Within DFT (r2SCAN), Ca3C3Cl2 (Cmcm) is found to have an atomic volume of 18.5 Å3/atom. vanadium iron silicide (VFeSi) (Pnma) was studied in DFT (r2SCAN), where its atomic volume equals 12.4 Å3/atom. Experimentally, TiIr (P4/mmm) has a volume of 14.74 Å³/atom (diffraction). Within DFT (PBEsol), TiIr intermetallic (Cmmm) is found to have an atomic volume of 14.6 Å3/atom. Within PET-OMat-S (machine-learned potential), SnCdSTe (P1) is found to have an atomic volume of 27.9 Å3/atom. Within r2SCAN+rVV10, Au2GeTe2Se (Imm2) is found to have an atomic volume of 28.1 Å3/atom. calcium yttrium protactinium nitride (Ca2YPaN4) (P2/m) was studied in DFT (r2SCAN), where its atomic volume equals 15.2 Å3/atom. In experiments on LiNaHSiB3O8 (P21/c), the volume is 9.90 Å³/atom (298 K, diffraction). Within vdW-DF2, jadarite LiNaHSiB3O8 is found to have an atomic volume of 10.2 Å3/atom. barium copper tin phosphide (BaCu4SnP2) (P4/mmm) was studied in DFT (r2SCAN), where its atomic volume equals 19.0 Å3/atom. Experiment gives Pt3Fe (Pm-3m) at ambient pressure a volume of 14.42 Å³/atom (diffraction). Within DFT (PBEsol), L12 Pt3Fe (Pm-3m) (at 10 GPa) (remark: not the ground state) is found to have an atomic volume of 13.9 Å3/atom. Within DFT (r2SCAN), Hf3TaFe8 intermetallic (P3m1) is found to have an atomic volume of 14.3 Å3/atom. Sn4HfZr3S12 (Pm) was studied in DFT (r2SCAN), where its atomic volume equals 24.8 Å3/atom. HfZrZnIn intermetallic (I4/mmm) (at 15 GPa) was studied in rMS-RPBEl, where its atomic volume equals 17.6 Å3/atom. Within DFT (r2SCAN), Sc4RhZn intermetallic (F-43m) is found to have an atomic volume of 20.2 Å3/atom. HfPtGe (Pnma) was studied in PET-MAD-S 1.6 (machine-learned potential), where its atomic volume equals 16.8 Å3/atom. Within PET-MAD-S 1.6 (machine-learned potential), Pb3Sn3STe5 (Cm) (-1.6% biaxial strain in the (001) plane) is found to have an atomic volume of 32.3 Å3/atom. Ti2RhPtGa2 (P-6m2) was studied in DFT-LDA, where its atomic volume equals 14.2 Å3/atom. hafnium titanium boride (Hf5Ti2B2) (P2_1/m) was studied in DFT (r2SCAN), where its atomic volume equals 17.1 Å3/atom. Within DFT (PBEsol), beta-AlPt is found to have an atomic volume of 14.3 Å3/atom. Zr6C2O (P4_2/mnm) was studied in DFT (PBEsol), where its atomic volume equals 16.3 Å3/atom. Measurements on Nd2Te3 (Pnma) find a volume of 31.72 Å³/atom (153 K, diffraction). Within r2SCAN+rVV10, neodymium telluride (Nd2Te3) (Pnma) is found to have an atomic volume of 32.5 Å3/atom. Within r2SCAN+rVV10, ordered Ru2Si0.5Ge0.5 (Pmn2_1) is found to have an atomic volume of 13.3 Å3/atom. Within r2SCAN+SOC, Zr2TiZn intermetallic (P4_2/mmc) is found to have an atomic volume of 19.2 Å3/atom. Within r2SCAN+rVV10, calcium lanthanum telluride (CaLa5Te8) (I-4) is found to have an atomic volume of 32.1 Å3/atom. Within DFT (r2SCAN), Sr3Ca7Au4 (C2/m) is found to have an atomic volume of 33.0 Å3/atom. Within r2SCAN+rVV10, a random mixed crystal of Hf0.371Zr0.629S2 (P-3m1) is found to have an atomic volume of 22.7 Å3/atom. Within r2SCAN+rVV10, barium lanthanum silver sulfide (BaLaAgS3) (Pnma) is found to have an atomic volume of 25.9 Å3/atom. Within DFT (r2SCAN), Hf3CO2 (Immm) is found to have an atomic volume of 12.1 Å3/atom. BaMgCu intermetallic (P4/nmm) was studied in DFT (PBEsol), where its atomic volume equals 28.3 Å3/atom. When InCl (P213) is measured, the volume is 29.56 Å³/atom (diffraction). yellow InCl was studied in PET-OMATPES (a learned potential that was trained on r2SCAN), at its own relaxed structure and not DFT's, where its atomic volume equals 29.6 Å3/atom. Within PET-OMAD-S (machine-learned potential), WNbSi2C4 (P3m1) is found to have an atomic volume of 11.8 Å3/atom. Ta6GeSb (Pm-3) was studied in DFT (PBEsol), where its atomic volume equals 17.4 Å3/atom. When AuSn (P63/mmc) is measured, the volume is 22.35 Å³/atom (diffraction). Within rSCAN, AuSn intermetallic (P4/mmm) is found to have an atomic volume of 21.7 Å3/atom.